Computed values

C2 Hf1 Nb1 (P4/mmm) was studied in optB86b-vdW, where its calculated band gap E$_g$ equals 0.00 eV.
Within r2SCAN, As3 Ga1 In4 P2 (R3m) (-0.5% biaxial strain in the (11-20) plane) (remark: doubtful: the gap is so narrow that the bands may be crossed or inverted) is found to have a calculated lowest direct band-gap energy E$_{dir}$ of 0.124 eV.
Within r2SCAN+rVV10, As3 Be3 K2 (P-62m) is found to have a volume per atom of 24.9 A^3/atom.
In the lab, Cr1 O2 (P42/mnm) shows a volume of 9.50 Å³/atom (diffraction). Cr1 O2 (Pnma) was studied in r2SCAN+U, where its volume per atom equals 10.4 A^3/atom.
B1 Li6 N3 (R-3m) was studied in HSE06, where its calculated direct gap E$_g$^dir equals 1.69 eV and its ρ$_{calc}$ equals 1.66 g cm⁻³.
Within r2SCAN, of the electrons alone, at long wavelengths, I1 Te1 Y1 (Pmmn) is found to have a birefringence δ of 0.417 and a real part of the refractive index of 2.421.
Within r2SCAN+rVV10, HfGeTe4 (Cmc21) is found to have a calculated direct gap E$_g$^dir of 0.56 eV.
Na2CrO3 (Fddd) was studied in r2SCAN+U, where its net magnetic moment μ equals 0.00 μ_B/atom.
Within r2SCAN+rVV10, CsYCdSe3 (Cmcm) is found to have an enthalpy of formation of -1.61 eV per atom.
Within r2SCAN, Cs1 In1 O2 (I-42d) is found to have an enthalpy of formation of -1.68 eV per atom.
Mg2(H2PO2)3(OH) (C2) was studied in PBE, where its ρ$_{calc}$ equals 1.41 g cm⁻³, its decomposition energy (negative if stable) equals 64 meV/atom and its cohesive energy per atom equals 4.10 eV per atom.
In experiments on unstrained SiC (6H, P63mc), the band gap is 3.05 eV (approximate). Within PBE+D3(BJ), SiC (P3m1) (+1.5% biaxial strain in the (0001) plane, other dimensions held) is found to have a calculated band gap E$_g$ of 0.99 eV.
the Ga1 Pt5(11-20) surface (P6$_3$/mcm) was studied in r2SCAN, where its WF equals 5.50 eV.
Within HSE06, Pb(OH)2 (Fdd2) is found to have a calculated direct gap E$_g$^dir of 4.71 eV.
Within derived from perturbation theory for the dielectric response (r2SCAN), F1 O2 V1 (Cc) is found to have a largest principal refractive index of 2.57 and a largest principal Born effective charge of V of 7.96 e.
Mg5Se2Te3 (I-4m2) was studied in PBEsol, where its lowest ω$_{opt}$(Γ) (< 0 if imaginary) equals 38.55 1/cm.
Measurements on Ba1 Cu1 F1 Se1 (P4/nmm) find a band gap of 3.0 eV (298 K, bulk sample, undoped). Ba1 Cu1 F1 Se1 (P4/nmm) was studied in DD-r2SCANH with spin-orbit coupling, where its calculated band gap E$_g$ equals 2.95 eV.
Ag4Hf3O8 (R-3m) was studied in PBE, where its enthalpy of formation equals -1.99 eV per atom.
Mn7O12 (Im-3) was studied in r2SCAN+U, where its maximum local magnetic moment equals 3.38 Bohr magnetons, its μ_0M_s equals 1.53 T, its modulus of the electron spin polarization P(E$_F$) equals 100 % and its magnetic energy difference ΔE = E$_{other}$ − E$_{FM}$ (lowest-energy other order) equals 17 meV per magnetic atom.
As1 Mg1 Sb1 Sr1 (P4/nmm) was studied in r2SCAN, where its volume per atom equals 27.3 A^3/atom.
O8 Si1 Sn1 Zr2 (I-4m2) was studied in HSE06@PBE, where its calculated lowest direct band-gap energy E$_{dir}$ equals 5.185 eV.
Within PBE perturbation theory, ZSM-22-type SiO$_2$ (TON) with 12 CH$_2$ linkages is found to have an optical index n of 1.619.
Ag2 Al1 Mg2 (I4mm) was studied in r2SCAN, for the best-conducting or the mean polarisation, where its lowest plasmon energy (best-conducting or mean polarization) equals 10.40 eV.
Within PBEsol, Al1 O6 Sr1 Tc1 (F-43m) is found to have a static relative permittivity of 26.3.